According to r2SCAN+rVV10, the (001) facet of AlPSe$_4$ in P$\bar{4}$2c, No. 112 (top layer 2 Se, then AlP, from the bulk band edges) has a surface ionization energy of 5.88 eV.

At the OFR2 level, Sr$_2$InTaO$_6$ in C2/m, No. 12 shows a V/N of 13.4 Å^3/atom. In experiments on Sr2InTaO6 (C2/m), the volume is 13.61 Å³/atom (diffraction).

At the r²SCAN level, Mg2GeS4 in Cmcm shows a V/N of 24.2 Å^3/atom.

At the r2SCAN+rVV10 and r2SCAN level, Ba2Bi2O2Se3 in C2/m shows a frequency of the strongest IR mode of 504 cm^-1, an integrated intensity of the strongest infrared absorption band of 1619 km/mol, a combined IR intensity of all vibrational modes of 5306 km/mol and a highest LO frequency of the IR-active modes of 569 cm^-1.

According to r2SCAN+rVV10, C$_{13}$H$_{14}$N$_6$O$_3$ in P$\bar{1}$, No. 2 has an energy spacing of the two uppermost valence bands of 0.01 eV.

At the r2SCAN+DMFT at 600 K, paramagnetic level, HfTa3N6 in P21/m shows a DMFT mass enhancement of 1.04, a Sommerfeld coefficient γ per formula unit from DMFT of 5.0 mJ/(mol K²), a DMFT instantaneous local magnetic moment of 1.437 μ_B, a DMFT persistent local moment of 0.07 μ_B and a calculated paramagnetic-phase band gap from dynamical mean-field theory of 0.0 eV.

According to r²SCAN, Fe$_{15}$Si in Pm$\bar{3}$m, No. 221 has a local magnetic moment on Si of -0.14 μ_B.

At the r2SCAN with HSE06 band edges level, largely disordered Al$_3$Ni on a-Al$_2$O$_3$, with 7 O/nm² at the interface (remark: a learned potential made the glass; doubtful) shows a p-type Schottky barrier of 4.669 eV.

According to r²SCAN, La$_5$Ga$_4$ in C2/m, No. 12 has a number of 5d electrons per lanthanum atom in filled states of 2.1, a lanthanum 5d band centre (filled states only, Fermi level at zero) of -1.30 eV, a number of 4f electrons per lanthanum atom in filled states of 0.1, a lanthanum 4f band centre (filled states only, Fermi level at zero) of -0.86 eV, a number of 4s electrons per gallium atom in filled states of 1.1 and a gallium 4s band centre (filled states only, Fermi level at zero) of -5.82 eV.

According to r2SCAN+rVV10, R-3m KLaS2(10-11) on I-42d CuInS2(110) has a work of separation of 0.577 J m⁻², a minimum interfacial distance of 2.31 angstrom and an interfacial dipole energy of -1.70 eV.

At the r2SCAN+rVV10 shifted to the HSE06 gap level, C5H4Br13Cu5N in P-1 shows a calculated energy difference ΔE (absorption onset minus band gap) of 0.16 eV, a direct absorption onset at α = 10 μm⁻¹ of 2.02 eV and an ideal solar cell efficiency η (thickness L = 0.5 μm, direct absorption) of 22.2 %.

At the r2SCAN+rVV10 shifted to the HSE06 gap level, BaAs$_2$S$_4$ in P2$_1$/c, No. 14 shows a calculated energy difference ΔE (absorption onset minus band gap) of 0.34 eV, a direct absorption onset at α = 10 μm⁻¹ of 2.96 eV, an α$_{direct}$ at λ = 589 nm of 0.00 per μm and an ideal solar cell efficiency η (thickness L = 0.5 μm, direct absorption) of 11.4 %.

At the r²SCAN level, ScHf3Zr2N6 in C2/m shows a visible light transmission (VLT) through a 10 nm film of 65 %, a width of the hyperbolic region of 0.00 eV and an interband ε$_2$ averaged over 800–2500 nm of 37.

At the r2SCAN+rVV10 level, monolayer BiOCl on Ti2CCl2 shows a work per unit area to rigidly separate the interface of 0.228 J m⁻², an interface distance d of 3.165 angstrom, a contact work function of 4.605 eV and a vacuum level shift on adding the 2D layer of 0.056 eV.

According to HSE, a neutral Ca-on-Ba antisite ($\mathrm{Ca_{Ba}}$) in Ba$_2$CaAu$_3$Sn$_4$ in P$\bar{4}$m2, No. 115 (30-atom simulation cell) has a N(E) within ~0.4 eV of E$_F$ of 0.407 states/eV per atom.

According to r2SCANh, Sr$_3$Ga$_2$As$_4$ in C2/c, No. 15 has a net magnetic moment μ of 0.00 Bohr magnetons per atom.

At the r²SCAN level, Ba2N2F in C2/c (+1% biaxial strain in the (001) plane) shows a lowest optical-branch frequency at the BZ center (negative for an imaginary mode) of 63.92 cm^-1.

At the HSE level, Rb$_2$YScSe$_2$S$_2$ in P2/m, No. 10 shows a highest Gamma-point phonon wavenumber of the calculated cell of 277.4 cm^-1 and an enthalpy of mixing ΔH$_{mix}$ from the P2/m end members Rb$_2$YScSe$_4$ and Rb$_2$YScS$_4$ of 4.921 meV/atom.

According to r2SCAN+U, MgCrP$_2$O$_7$ in C2, No. 5 (remark: the magnetic order is undecided) has a net magnetic moment μ of 0.00 Bohr magnetons per atom.

According to r²SCAN, Mg$_3$HfCu$_8$ in P3m1, No. 156 has a reflectivity (450 nm) of 63 %, a reflectivity (550 nm) of 69 %, a reflectivity (633 nm) of 69 % and a reflectivity (650 nm) of 70 %.

At the r²SCAN level, CaMg$_3$Sn$_2$ in C2/m, No. 12 shows a perceptual lightness L* of 81, an a* coordinate in CIELAB color space of 0.00, a CIELAB yellow-blue coordinate b* of -3 and a metric chroma C*$_{ab}$ of 3.

According to r2SCAN+rVV10, NaU$_2$O$_2$Br$_6$ in Immm, No. 71 has an electron effective mass of 39.00 mₑ.

According to r2SCAN+D3(BJ), HfSn$_2$S$_5$Se in P3m1, No. 156 has an electron effective mass of 0.51 mₑ.

At the r²SCAN level, TcSi$_2$ in I4/mmm, No. 139 shows a calculated density of 6.61 g/cm3, a ΔE vs. competing phases of 168 meV/atom, a cohesive energy (E$_{coh}$) of 5.55 eV/atom and a N(E$_F$) of 0.47 per eV per atom.